DFT results

Within DFT (PBEsol), BeSSe₄ (space group No. 82) is found to have a formation energy of 0.0 eV per atom.
Within RPBE, a (010) slab of PbOs₂Th₂ (space group No. 65) (remark: on the Th side of (010), nearest to Os) is found to have a barrier to splitting gaseous N2 in RPBE of 0.38 eV, a barrier to splitting adsorbed N2 in RPBE of 0.90 eV and an energy of N2's fragments side by side in RPBE of -1.35 eV.
Within r2SCAN+U, MnMg₄O₅ (space group No. 187) is found to have a largest atomic moment of 4.19 μB, a magnetisation of 0.00 T and a lead of parallel spins over the best other order of -113 meV per magnetic atom.
Within DFT (PBE), Pt₃Pd₃Fe₂ (space group No. 47) is found to have a density of 14.29 g/cm³, an energy above competing phases of 3 meV/atom, a cohesive energy of 4.86 eV/atom and a states at Fermi level of 0.99 per eV per atom.
CsHgBrCl2 (space group P3221) was studied in r2SCAN+rVV10, where its formation energy equals -1.4 eV per atom.
Re₂W₃ (space group No. 166) was studied in DFT (PBEsol), where its density of states within about 0.2 eV of the Fermi level equals 0.703 states/eV per atom, its shear modulus (Hill average) equals 158.2 GPa, its Young's modulus (Hill average) equals 412.0 GPa, its elastic constant C11 equals 567.6 GPa, its elastic constant C12 equals 261.3 GPa and its elastic constant C13 equals 217.1 GPa.
Cu₂AgRu (space group No. 123) was studied in r2SCAN meta-GGA, where its lowest optical phonon at the zone centre (negative if imaginary) equals -40.30 cm⁻¹.
Within PET-OMAD-S (machine-learned potential), beta-Zn₂BaP₂ (remark: without LO-TO splitting) is found to have a highest zone-center phonon frequency of 291 cm⁻¹.
InCs₃H₆ (space group No. 12) was studied in r2SCAN meta-GGA, where its density equals 3.94 g/cm³, its energy above competing phases equals 35 meV/atom and its cohesive energy equals 2.02 eV/atom.
Within DFT (PBEsol), CoSr₃N₃ (space group No. 176) is found to have a volume of 18 Å³ per atom.
Within r2SCAN meta-GGA, K2UZrO6 (space group Fm-3m) is found to have an electronic permittivity of 4.60, a lowest optical vibration at Γ of 79 cm⁻¹, a highest vibration at Γ, with the longitudinal shift of 838 cm⁻¹ and a mean frequency of the polar vibrations of 220 cm⁻¹.
Within DFT (PBEsol), a (112̄0) slab of Sn₂AuPd₂ (space group No. 156) (6.7 Å thick layer) is found to have a work function of 4.5 eV.
cubic perovskite HfSrS₃ was studied in GW (G₀W₀@r2SCAN), where its calculated band gap equals 1.8 eV.
BaLaO₄B (space group No. 187) was studied in HSE06, on the structure from r2SCAN, of the electrons alone, at long wavelengths, where its birefringence in HSE06 equals 0.031 and its refractive index in HSE06 equals 1.815.
Within r2SCAN+rVV10, Cu2AgAu7AlO2 (space group R3m) is found to have a highest plasma frequency of any direction of 7.86 eV and a difference between the highest and the lowest plasma frequency of 7.16 eV.
PbMnB₂O₆ (space group No. 148) was studied in r2SCAN+U, where its density equals 5.89 g/cm³.
HgTh₂Te (space group No. 225) was studied in r2SCAN+rVV10, where its net magnetic moment equals 0.0 μB per atom.
In₄Sb₃Bi (space group No. 25) ([010], [001] shear strain component = +1.5%) was studied in DFT (PBE), where its calculated band gap equals 0.0 eV.
Cd2HgSeTe2 (space group I-4m2) was studied in PET-OMat-S (machine-learned potential), where its volume equals 34 Å³ per atom.
Within DFT (PBEsol), AlCu₂Pt (space group No. 225) is found to have a density of states within about 0.2 eV of the Fermi level of 0.316 states/eV per atom and a mean Fermi velocity of 10.30 10⁵ m/s.
Within WC, bcc Rb is found to have a volume of 72 Å³ per atom. Experimentally, Rb (Im-3m) has a volume of 87.10 Å³/atom (5 K, diffraction).
Within r2SCAN meta-GGA, TaW₇ (space group No. 200) is found to have a formation energy of 0.1 eV per atom.
rutile RhO₂ was studied in PET-OMAD-S (machine-learned potential) (remark: without LO-TO splitting), where its highest zone-center phonon frequency equals 730 cm⁻¹.
CsCl-type AlCo was studied in DFT (PBEsol), where its resistivity at 300 K equals 4 μΩ cm. As measured, it has a resistivity of 14 μΩ cm (295 K).
SnKF₃ (space group No. 44) was studied in r2SCAN, of the electrons alone, at long wavelengths, where its refractive index equals 1.600 and its birefringence equals 0.069.
Within r2SCAN meta-GGA, TiAcO₃ (space group No. 167) is found to have a density of 8.31 g/cm³, an energy above competing phases of -28 meV/atom, a cohesive energy of 6.86 eV/atom and a states at Fermi level of 0.31 per eV per atom.
Within r2SCAN+rVV10, CuZrSi₂ (space group No. 129) is found to have a net magnetic moment of 0.0 μB per atom.
brannerite-type V₂MgO₆ (space group No. 12) was studied in r2SCAN meta-GGA, where its electronic permittivity equals 4.92.
Rb3(CN)2Br (space group P-3m1) was studied in r2SCAN meta-GGA, where its formation energy equals -0.8 eV per atom.
NiZr4S8 (space group P3m1) (u: 9.2, double counting: fixed, kelvin: 600) was studied in PBEsol+DMFT at 600 K with U = 9.2 eV and a fixed double counting, paramagnetic, where its paramagnet's gap by DMFT equals 0.0 eV, its mass enhancement by DMFT equals 3.1, its electronic heat capacity coefficient γ by DMFT, per formula unit equals 5.9 mJ/(mol K²), its paramagnet's largest lasting local moment along one axis by DMFT equals 0.7 μB and its largest instantaneous local moment along one axis by DMFT equals 1.05 μB.
NiCuGa (space group P3m1) was studied in r2SCAN meta-GGA, where its bulk modulus equals 147 GPa.
β-LiAsSe₂ was studied in r2SCAN meta-GGA, where its electronic permittivity by r2SCAN equals 11.05.